Computed values

With HSEsol, we obtain for manganese selenophosphate (space group R-3, No. 148) a μ_spin(Mn) of 4.47 μ_B. As measured, MnPSe3 (R-3) has an ordered moment of 4.74 μB (for Mn, 4.2 K, neutron powder diffraction).